First-principles data

[r2SCAN] α-MoO3: volume = 13.0 Å³ per atom; vs observed: volume 12.69 Å³/atom (diffraction)